Simulation summary

Experiment gives unstrained AlP (F-43m) a smallest direct gap of 3.62 eV. When zinc-blende AlP (+2% axial strain along [111] at fixed cross-section) is calculated with B3LYP, the theoretical smallest direct gap is 4.354 eV.
Measurements on La3Nb2N6 (I4/mmm) find a volume of 15.17 Å³/atom (155 K, diffraction). When La3Nb2N6 (I4/mmm) is calculated with PBE, the volume is 15.3 Å³ per atom.
When CaTiO₂ (P6̄m2, no. 187) is calculated with r2SCAN, the density is 4.48 g/cm³, the energy above competing phases is 184 meV/atom and the cohesive energy is 5.94 eV/atom.
We ran PBE+D3(BJ) on a two-dimensional crystal of TiS₂ (P3̄m1, no. 164) (4-layer-thick film) and found that its cleavage energy is 0.57 J/m².
When GeHPO₃·H₂O (P1, no. 1) is calculated with r2SCAN, the density is 2.67 g/cm³, the energy above competing phases is 84 meV/atom and the cohesive energy is 4.20 eV/atom.
When RuTa₃S₆ (P6₃22, no. 182) is calculated with r2SCAN, the volume is 17.1 Å³ per atom.
We ran PET-MAD-S 1.6 (machine-learned potential) on HgZnP (F4̄3m, no. 216) (remark: without LO-TO splitting) and found that its top optical phonon is 96 cm⁻¹.
We ran HSE06 on Rb₈Mn₄F₁₉ (Pm3̄m, no. 221) and found that its largest atomic moment is 4.23 μB, its magnetisation is 0.14 T and its lead of parallel spins over the best other order is -36 meV per magnetic atom.
When ZrZnIn₂ (P4/mmm, no. 123) is calculated with phonons alone in PBEsol, at 300 K, the mean free path of electrons at 300 K is 20.2 nm.
When Cs2AgInCl6 double perovskite (Fm-3m) is calculated with PBEsol, the shear modulus (Hill average) is 12.08 GPa, the Young's modulus (Hill average) is 32.23 GPa, the elastic constant C11 is 50.28 GPa, the elastic constant C12 is 23.52 GPa and the elastic constant C44 is 11.28 GPa.
When HfZr3O8 (P-4m2) (-3% uniaxial strain along [110]) is calculated with HSE06@PBE, the theoretical smallest direct gap is 6.132 eV.
We ran HSE06 on Ge3Te2Se (P3m1) and found that its theoretical band gap is 0.54 eV.
We ran PBE+D3(BJ) on a mercury-for-gallium substitution (site 2 of 4) in ordered GaSe₀.₇₅S₀.₂₅ (P3m1, no. 156) (1 of 16 replaced) and found that its lattice constant a is 3.767 Å, its lattice constant c is 15.66 Å, its mean distance from the doped site to its 4 nearest neighbours is 2.570 Å and its change in volume per atom is -0.087 %.
When LiMgBN₂ (I4̄m2, no. 119) is calculated with r2SCAN, the energy of formation is -1.08 eV per atom.
When InP (F-43m) at ambient pressure is measured, the hole mass is 0.64 m_e (weighted average). When InP (under 3 GPa pressure) is calculated with PBEsol, the hole mass (harmonic mean over directions) is 0.140 m_e.
We ran r2SCAN+U on CsFeSi₂O₆ (P1, no. 1) and found that its largest atomic moment is 3.73 μB, its magnetisation is 0.00 T and its lead of parallel spins over the best other order is -114.3 meV per magnetic atom.